Crystal; Space group; Theory; K_0 [GPa]; experiment
Ru4Zr2NbGe2Si2; Immm; DFT (PBEsol); 205; -
AuFeLi2O4; P2/m; r²SCAN+U; 96; -
ZrAg3NaSeS3; R3m; MACE-MPA-0 (machine-learned potential); 32; -
Cr6BC3; Amm2; r2SCAN meta-GGA; 213; -
protactinium(IV) chloride (PaCl4); I4_1/amd; r²SCAN+rVV10; 41; -
Cu3Ge2; Pnma; r2SCAN meta-GGA; 117; -
MnYSi; Pnma; r2SCAN meta-GGA; 84; -
Sc6Ta3C6S2Br; P-3m1; r2SCAN meta-GGA; 166; -
ScY7O12; C2/c; r2SCAN meta-GGA; 151; -
tetralithium diphosphate (Li4P2O7); P2_1/c; r2SCAN meta-GGA; 60; -
NiLaO3; R-3c; r²SCAN+U; 174; bulk modulus = 188 GPa (powder, room-temperature measurement)
Hf5Ge4; Pnma; r2SCAN meta-GGA; 138; -
RuFeSr3O7; I4mm; r²SCAN+U; 125; -
ScPd5Te; P4/mmm; r2SCAN meta-GGA; 136; -
Ir3PtCu2B3; Amm2; r2SCAN meta-GGA; 256; -
chromium aluminium carbide MAX phase; P6_3/mmc; r2SCAN meta-GGA; 167; bulk modulus = 138 GPa (polycrystal, ultrasonic speeds of sound)